Computed values

* MgZr2N3 [Pnma]: DFT-HSE06 density of states N(E) averaged over approximately EF ± 0.4 eV 0.143 states/eV per atom
* tetragonal Sr₂Zn₃InAl₄ [P4̄m2]: HISS density of states N(E) averaged over approximately EF ± 0.4 eV 0.267 states/eV per atom
* tetragonal CrCo₄ [I4/m]: DFT-PBEsol (remark: doubtful) density of states N(E) averaged over approximately EF ± 0.4 eV 1.446 states/eV per atom, degree of spin polarisation around EF -19.33 %, G_Hill 133.8 GPa, aggregate Young's modulus Y (VRH) 334.9 GPa, elastic stiffness constant C11 364.6 GPa, elastic stiffness constant C12 125.2 GPa
* rhombohedral Zr₂TiVC₄ [R3m]: DFT-PBEsol density of states N(E) averaged over approximately EF ± 0.4 eV 0.290 states/eV per atom
* HfSe [P63/mmc]: LAK density of states N(E) averaged over approximately EF ± 0.4 eV 0.287 states/eV per atom
* hexagonal WRh₃ [P6₃/mmc], chromium substituting for tungsten (Cr_W), substitution level 1/6: DFT-r2SCAN density of states N(E) averaged over approximately EF ± 0.4 eV 0.763 states/eV per atom, degree of spin polarisation around EF 14.54 %, total spin magnetic moment of the cell 2.063 Bohr magnetons, maximum local spin moment 2.901 Bohr magnetons
* L12 Fe3Pt [Pm-3m]: DFT-HSE06 (remark: doubtful: the run may have ended in a false, metastable or unconverged electronic or spin state) density of states N(E) averaged over approximately EF ± 0.4 eV 0.637 states/eV per atom, degree of spin polarisation around EF -71.74 %, maximum local spin moment 3.314 Bohr magnetons [experiment: ordered moment = 2.7 μB (for Fe)]
* Ba3Pt7Cu2 [R-3m], neutral Cu vacancy, 36-atom cell: DFT-r2SCAN density of states N(E) averaged over approximately EF ± 0.4 eV 0.404 states/eV per atom
* tetragonal V₅W₂Cr [I4/mmm], molybdenum substituting for chromium (Mo_Cr), substitution level 1/4: DFT-HSE06 density of states N(E) averaged over approximately EF ± 0.4 eV 0.879 states/eV per atom
* Pt4CoCuAl6 [I4/mmm], -1% biaxial strain in the (001) plane: TASK density of states N(E) averaged over approximately EF ± 0.4 eV 0.305 states/eV per atom
* V2GaS4 [I41/amd], -2% uniaxial strain along [110]: DFT-HSE06 (remark: doubtful: the run may have ended in a false, metastable or unconverged electronic or spin state) density of states N(E) averaged over approximately EF ± 0.4 eV 0.158 states/eV per atom
* Mg14InBi [P-6m2], Ca substituting for Mg (next to 1 Bi, 1 In and 10 Mg), 1 in 42: r2SCAN+rVV10 density of states N(E) averaged over approximately EF ± 0.4 eV 0.394 states/eV per atom